## HfZr3N (space group Pm-3m)
DFT (r2SCAN) results
free-carrier plasma frequency: 4.36 eV
rms Fermi velocity ⟨v_F²⟩^(1/2): 3.96 ×10⁵ m/s
ρλ: 10.7 ×10⁻¹⁶ Ω m²

## CaBe2N2 (space group I4/mcm)
DFT (r2SCAN) results
dω/dP of the highest-frequency phonon: 8.3 cm-1/GPa
mode Grüneisen parameter of the highest-frequency phonon: 0.74
minimum of −∂ln ωi/∂ln V over modes with ωi ≥ 50 cm-1: -0.34
modulus of volume elasticity: 99 GPa

## TaRu3 (space group I4/mmm)
DFT (r2SCAN) results
remark: without LO-TO splitting
highest phonon wavenumber at q = 0 (without LO–TO splitting): 220 1/cm

## Cs2TeSe2 (space group Cmc21), (110) surface
r²SCAN+rVV10 results
E_surf: 0.27 J/m^2

## BaMnIrO6 (space group P312), recoil-free γ-ray resonance absorption by iridium-193
DFT (r2SCAN) results
iridium isomer shift referenced to metallic iridium: 0.79 mm/s

## CaBi2MnO6 (space group R3)
r²SCAN+U results
elastic tensor component C15: -19.7 GPa

## HgGeAsBr (space group P3m1)
r²SCAN with spin–orbit coupling results
spin splitting ΔEVB: 63 meV
CB spin splitting: 26 meV

## Y3Pt2Ag (space group Cmmm)
DFT (r2SCAN) results
average QTAIM charge of Y: 1.71 e
average QTAIM charge of Pt: -1.95 e
average QTAIM charge of Ag: -1.21 e

## Zn5Se4S (space group R3m), holes in the valence band
HSE06 with spin–orbit coupling results
thermopower S with 1e+18 carriers/cm³ at 300 K: 432 uV/K
thermopower S with 1e+19 carriers/cm³ at 300 K: 242 uV/K
thermopower S with 1e+20 carriers/cm³ at 300 K: 98 uV/K
thermopower S with 1e+21 carriers/cm³ at 300 K: 40 uV/K

## Li2ZrS3 (space group C2/m)
DFT (r2SCAN) results
zz component of the Zr electric-field-gradient tensor in its principal axis system: -0.65 ×10²¹ V/m²
asymmetry parameter η of the Zr EFG tensor: 0.13
absolute value of the nuclear quadrupole coupling constant of zirconium: 2.78 MHz
highest NQR transition frequency for Zr: 0.832 MHz

## Ba3BeO3(O2) (space group Pma2)
DFT-PBEsol results
calculated smallest direct band-gap energy Eg,dir: 2.20 eV

## La3ZnN (space group Pnma)
phonons alone in PBEsol, at 300 K results
electron mean free path λ (300 K): 2.5 nm

## TiNiGe (space group P4/nmm)
DFT (r2SCAN) results
remark: doubtful
300 K lattice-scattering resistivity in the basal plane: 40.07 μΩ-cm
e-ph resistivity at 300 K (I ∥ c): 50.62 μΩ-cm
dimensionless electron–phonon coupling λel-ph: 0.145
electron mean free path (EMFP) at 300 K: 8.765 nm

## IrS2 (space group Pnma), sulfur vacancy defect, 4c site at fractional coordinates (0.49, 0.25, 0.72), growth optimized for forming this defect
r²SCAN with HSE06 band edges results
remark: further charges may be stable
formation energy for EF in the middle of the band gap: 1.76 eV

## CeMnCl6 (space group C2/m)
hybrid DFT (HSE06) results
calculated smallest direct band-gap energy Eg,dir: 1.97 eV

## TlCaMnCl5 (space group C2/c)
hybrid DFT (HSE06) results
calculated smallest direct band-gap energy Eg,dir: 5.39 eV
calculated Eg (with SOC): 5.09 eV

## NbFeAl (space group Amm2)
DFT (r2SCAN) results
NN Fe–Fe separation: 2.39 Å
first-neighbor distance r(Fe–Al): 2.43 Å
first-neighbor distance r(Nb–Al): 2.85 Å
first-neighbor distance r(Nb–Fe): 2.87 Å

## Au5Bi2Sb2 (space group C2/m)
r²SCAN+rVV10 results
DOS(EF) (with SOC): 0.39 per eV per atom

## ScNbO4 (space group I41/a)
GW (G0W0@r²SCAN) results
calculated energy gap: 5.32 eV
experimental value: ScNbO4 (monoclinic wolframite-type, P2/c): band gap 4.8 eV (powder, UV-vis diffuse reflectance)

## SiH3I (space group P21/c)
r²SCAN+rVV10 results
average QTAIM charge of Si: 2.62 e
average QTAIM charge of H: -0.67 e
average QTAIM charge of I: -0.59 e

## Tl2PbHgBr6 (space group R3)
r²SCAN+rVV10 results
Tl 6s electron count per atom (filled states): 2.0
thallium 6s band centre (filled states only, valence band top at zero): -3.62 eV
Tl 6p electron count per atom (filled states): 0.8
Pb 6s electron count per atom (filled states): 2.0
lead 6s band centre (filled states only, valence band top at zero): -6.64 eV
Pb 6p electron count per atom (filled states): 1.4

## Cd3Se2S (space group Cc), holes in the valence band
HSE06 with spin–orbit coupling results
largest ratio of power factor to scattering time at 300 K: 7.3 ×10¹⁰ W/(m K² s)
largest ratio of power factor to scattering time at 600 K: 24 ×10¹⁰ W/(m K² s)
largest ratio of power factor to scattering time at 900 K: 43 ×10¹⁰ W/(m K² s)

## CaPu2I6 (space group C2/m)
r²SCAN+rVV10 results
E_f: -1.52 eV/atom

## C16H11OCl (space group P1)
r²SCAN+rVV10 results
shear elastic modulus: 4.7 GPa
modulus of elasticity: 12.4 GPa
Poisson's coefficient ν: 0.33
ρ_calc: 1.49 g/cc
incompressibility K: 11.6 GPa
AU: 2.9

## BaPd2Au3 (space group P6/mmm)
DFT (r2SCAN) results
E_f: -0.55 eV/atom

## CaCuSF (space group P4/nmm), hydrogen interstitial
r²SCAN with HSE06 band edges results
no. of unpaired e⁻ (charge +1): 0.00
no. of unpaired e⁻ (charge 0): 1
no. of unpaired e⁻ (charge -1): 0.00

## MgRh2Al (space group P4/mmm)
DFT (r2SCAN) results
V/N: 13.9 Å3/atom

## Sr2SmCu2TaO8 (space group P4/mmm)
hybrid DFT (HSE06) results
remark: 4f levels left out
calculated energy gap: 2.87 eV

## LaInO3 (space group P63/mmc)
DFT (r2SCAN) results
absolute value of the nuclear quadrupole coupling constant of indium: 313 MHz
highest NQR transition frequency for In: 52.1 MHz

## AgTe2 (space group Pnnm)
r²SCAN+rVV10 results
average QTAIM charge of Ag: 0.18 e
average QTAIM charge of Te: -0.09 e

## CsAuSnSe3 (space group C2/m)
r²SCAN+rVV10 results
electron effective mass for density of states calculations: 0.75 mₑ
conduction band effective density of states Nc at 300 K: 1.6e+19 cm^-3
ΔE to next CB: 0.04 eV
mh*: 0.90 mₑ
mh* (DOS): 2.4 mₑ
NV (300 K): 9.6e+19 cm^-3

## Co2VSi (space group Fm-3m), (211) surface
DFT (r2SCAN) results
E_surf: 2.58 J/m^2